r²SCAN+rVV10 run on Ni(111)/WO3(001) (monoclinic tungsten trioxide structure) interface (remark: this method failed a lab check: a work of adhesion's change between two substrates) finished: work of separation = 0.96 J/m², work of adhesion (at most twice the metal's surface energy) = 0.96 J/m², contact angle = 128 degrees
r²SCAN+U run on BaMnSe2O8 (R-3, no. 148) finished: magnetic moment = 0.42 μB/atom
r2SCAN run on SnZnF4 (P-1, no. 2) finished: elastic constant (C24) = 8.1 GPa, elastic constant (C25) = 7.1 GPa, elastic constant (C26) = 5.5 GPa, elastic constant (C34) = 1.9 GPa, elastic constant (C35) = 14.6 GPa, elastic constant (C36) = 1.6 GPa
r2SCAN run on MnCu2SiSe4 (I-42m, no. 121), +0.8% (001) biaxial strain finished: lowest optical phonon at the zone centre (negative if imaginary) = 56.58 cm⁻¹
SevenNet-0 (machine-learned potential) run on SnCdPbS3 (P3m1, no. 156), (0001) in-plane biaxial strain of +1.5%, no out-of-plane cell relaxation finished: lowest optical phonon at the zone centre (negative if imaginary) = -27.36 cm⁻¹
HSE06 + spin-orbit coupling run on Ag2P2O5F2 (C2/c), electrons finished: Seebeck coefficient at 300 K (doping 1e+18 per cm³) = -403 μV/K, Seebeck coefficient at 300 K (doping 1e+19 per cm³) = -212 μV/K, Seebeck coefficient at 300 K (doping 1e+20 per cm³) = -68 μV/K
r2SCAN run on InPt2LaSi (P4/nmm, no. 129) finished: electrons per atom (filled shells, La 5d) = 2.0, band centre from the Fermi level (filled shells, La 5d) = -2.82 eV, electrons per atom (filled shells, La 4f) = 0.2, band centre from the Fermi level (filled shells, La 4f) = -2.22 eV, electrons per atom (filled shells, Pt 5d) = 9.0, band centre from the Fermi level (filled shells, Pt 5d) = -3.77 eV
optB88-vdW run on Ru2Mo3V4 (P-3m1, no. 164), P = 8 GPa finished: density of states within about 0.2 eV of the Fermi level = 0.709 states/eV per atom
r2SCAN run on Pu3UY2N6 (C2/m, no. 12) finished: electron mass (along b) = 2.8 m_e, electron mass (at 13° from a) = 3.4 m_e, electron mass (at 13° from the normal to the ab plane) = 3.4 m_e
r2SCAN run on ZnB9N (R-3m, no. 166) finished: electron density of states mass = 0.62 m_e, effective density of conduction states at 300 K = 1.2e+19 per cm³, distance to the next conduction band = 0.97 eV, hole mass = 0.52 m_e, hole density of states mass = 0.62 m_e, effective density of valence states at 300 K = 1.2e+19 per cm³
PBEsol+DMFT run on TiCo5 (P-62m) finished: calculated band gap = 0.00 eV
r2SCAN run on RhNbB3 (Cmcm, no. 63) finished: formation energy = -0.64 eV/atom
an optimally tuned hybrid with spin-orbit coupling run on Y2OS2 (P21/c) finished: calculated band gap = 4.11 eV
r2SCAN run on ZrSe2 (P2_1/m, no. 11) finished: volume = 23.6 Å³/atom
r2SCAN run on InAgScLa (F-43m, no. 216) finished: magnetic moment = 0.00 μB/atom
HSE06 run on In0.927La0.073P (F-43m, no. 216), disordered solid solution finished: calculated band gap with spin-orbit coupling = 1.43 eV, calculated gap bowing = 2.45 eV
r²SCAN+rVV10 run on BiMgSrF (P4/nmm, no. 129), calculated at 600 K finished: lattice thermal conductivity within one 100 nm grain (a) = 1.3 W/(m K), lattice thermal conductivity within one 100 nm grain (b) = 1.3 W/(m K), lattice thermal conductivity within one 100 nm grain (c) = 0.76 W/(m K)
HSE06 run on Mg2Sc3SbS8 (R-3m) finished: calculated least direct gap = 2.15 eV, density = 2.99 g/cm³, energy above competing phases = 31 meV/atom
PBEsol run on FeF2 (I4/mmm) finished: density of states within about 0.4 eV of the Fermi level = 0.921 states/eV per atom, largest spin moment on one atom = 3.571 μB [measured: FeF2 (rutile, P42/mnm): ordered moment = 4.05 μB (powder, for Fe, neutron diffraction)]
HSE06 run on Al4CuNi2Co (Pmmm, no. 47) finished: bulk modulus = 164 GPa
r2SCAN run on AgZn3Al (Cm) finished: plasma frequency = 7.91 eV, rms Fermi velocity = 12.0 ×10⁵ m/s, resistivity times mean free path = 10.0 ×10⁻¹⁶ Ω m², lowest plasma frequency = 6.89 eV, highest plasma frequency = 8.54 eV, resistivity times mean free path along best axis = 8.69 ×10⁻¹⁶ Ω m²
r2SCAN run on PdPt2Zn (P4/mmm) finished: mean Bader basin volume (Pd) = 14.5 Å³, mean Bader basin volume (Pt) = 17.1 Å³, mean Bader basin volume (Zn) = 10.1 Å³
r²SCAN+rVV10 run on Cu2SeBr3 (C2/m) finished: mean Bader basin volume (Cu) = 14.0 Å³, mean Bader basin volume (Se) = 24.3 Å³, mean Bader basin volume (Br) = 34.2 Å³
r²SCAN+rVV10 run on Zr3TiS8 (R-3m), at 300 K finished: cubic forces at classical thermal displacements percent of harmonic = 18, four phonon percent of heat carrying phonons scattering = 15, tunnelling percent of conductivity = 5